With r²SCAN, we obtain for tetragonal YNiB₄ (space group I4/mmm) a volume of 10 Å³ per atom.
With PBEsol, we obtain for tetragonal Ti₂Fe₂Co₂AlGa (space group P-4m2) a volume of 12 Å³ per atom.
With PBEsol, we obtain for Pt2GeSn (space group Amm2) a volume of 19 Å³ per atom.
Calculations on cubic Nb₆InBi (space group Pm-3) with MACE-MPA-0 (machine-learned potential) yield a volume of 19 Å³ per atom.
With HSE06, we obtain for orthorhombic La₃Bi₂ThHO₃ (space group Pmm2) a volume of 22 Å³ per atom.
Calculations on monoclinic Gd₃Co₂Ge₄ (space group C2/m) with r²SCAN yield a volume of 19 Å³ per atom.
Calculations on trigonal Mn₂AtBr₃ (space group P-3m1) with r2SCAN+U+rVV10 yield a volume of 30 Å³ per atom.
Calculations on orthorhombic PbSn₂HgTe₄ (space group Pmmm) with PBEsol yield a volume of 31 Å³ per atom.
Calculations on monoclinic BeCu₂ZrS₄ (space group C2) with PBEsol yield a volume of 18 Å³ per atom.
With EAM (force field), we obtain for tetragonal WPt₅ (space group P4/mmm) (P = 15 GPa) a volume of 15 Å³ per atom.
Calculations on C15H12N2OS (space group P-1) with r2SCAN+rVV10 yield a volume of 10 Å³ per atom.
Calculations on monoclinic HBO₂ (space group Cc) with r2SCAN+rVV10 yield a volume of 7 Å³ per atom. Experimentally, HBO2 (P21/c) has a volume of 8.87 Å³/atom (diffraction).
Calculations on tetragonal ZrNbCu₂Sn₄ (space group P4mm) with r²SCAN yield a volume of 19 Å³ per atom.
With rMS-RPBEl, we obtain for rhombohedral Ag₃NbS₃Se (space group R3m) a volume of 29 Å³ per atom.
With PBEsol, we obtain for RuCoSi4 (space group R-3m) (at 10 GPa) a volume of 13 Å³ per atom.
Calculations on orthorhombic TiRu₂Al₅ (space group Pmmm) with LDA yield a volume of 14 Å³ per atom.